Simulation summary

According to r2SCAN meta-GGA, Al2AgCu (P4/mmm, tetragonal) has a bulk modulus of 109 GPa.

At the r²SCAN+U level, CsVO5P (P212121, orthorhombic) shows a bulk modulus of 28 GPa.

At the r2SCAN meta-GGA level, PbHgSr (P63mc, hexagonal) shows a bulk modulus of 38 GPa.

According to r2SCAN meta-GGA, PtPdLa2 (Amm2, orthorhombic) has a bulk modulus of 80 GPa.

According to r²SCAN+rVV10, Cs2Ge2O3 (I213, cubic) has a bulk modulus of 34 GPa.

At the r2SCAN meta-GGA level, CoPt12Sn3 (P4/mmm) shows a bulk modulus of 226 GPa.

According to r²SCAN+rVV10, C18H18Eu2N2O22 (P-1, triclinic) has a bulk modulus of 26 GPa.

At the r2SCAN meta-GGA level, RuScCaO6 (P-31c, trigonal) shows a bulk modulus of 101 GPa.

At the PET-OMat-S (machine-learned potential) level, Sn2InPd4Sb (Pmm2, orthorhombic) shows a bulk modulus of 93 GPa.

According to PET-OMat-S (machine-learned potential), Cr8Ta (I4/mmm, tetragonal) has a bulk modulus of 212 GPa.

According to r2SCAN meta-GGA, Ga16Co3Gd4 (P4/mmm, tetragonal) has a bulk modulus of 95 GPa.

According to r2SCAN meta-GGA, Ru2AuAl3 (Cmmm) has a bulk modulus of 199 GPa.

At the DFT (PBEsol) level, Tm3B5O12 (Pmna, orthorhombic) shows a bulk modulus of 206 GPa.

According to r²SCAN+U, Reuss's bound at 300 K, MnWO4 (P2/c) has a bulk modulus of 132 GPa. Experimentally, it has a bulk modulus of 131 GPa (single crystal, high-pressure single-crystal diffraction of Macavei and Schulz).

According to r²SCAN+rVV10, AgMnTe2 (P21/m) has a bulk modulus of 40 GPa.

According to r2SCAN meta-GGA, In2Zn2La (I4/mmm, tetragonal) has a bulk modulus of 70 GPa.

According to r²SCAN+U, InMn2O5 (Pbam, orthorhombic) has a bulk modulus of 159 GPa.

According to r2SCAN meta-GGA, TaLaNaKO5 (P4/nmm, tetragonal) has a bulk modulus of 80 GPa.

According to r2SCAN meta-GGA, Pd4Mn2As (P-4m2, tetragonal) has a bulk modulus of 127 GPa.

At the r2SCAN meta-GGA level, full-Heusler InTiNi2 shows a bulk modulus of 164 GPa.

At the r2SCAN meta-GGA level, Mn4ZnGaN2 (P-6m2) shows a bulk modulus of 85 GPa.

At the r2SCAN meta-GGA level, InPtPdLa (P-3m1, trigonal) shows a bulk modulus of 95 GPa.

According to DFT (PBEsol), Rh3Au (P-6m2, hexagonal) has a bulk modulus of 248 GPa.

According to DFT (PBEsol), Pd6CrY (P4/mmm, tetragonal) (remark: not the ground state) has a bulk modulus of 162 GPa.

At the r2SCAN meta-GGA level, Ti3Pd4In2 (C2/m) shows a bulk modulus of 145 GPa.

According to r²SCAN+rVV10, CdBaO2 (Pnma, orthorhombic) has a bulk modulus of 99 GPa.

According to r2SCAN meta-GGA, RuGdSi (P4/nmm, tetragonal) has a bulk modulus of 100 GPa.

According to r²SCAN+rVV10, La3BiTe3 (R-3) has a bulk modulus of 44 GPa.

At the r²SCAN+rVV10 level, Cu2MnSnTe4 (I-42m) shows a bulk modulus of 51 GPa.

At the r2SCAN meta-GGA level, SnCd2SiP4 (I-4, tetragonal) shows a bulk modulus of 73 GPa.

According to r2SCAN meta-GGA, Al4ZnCu (I41/amd, tetragonal) has a bulk modulus of 93 GPa.

At the MACE-MPA-0 (machine-learned potential) level, RhCaSi (P4/nmm, tetragonal) shows a bulk modulus of 76 GPa.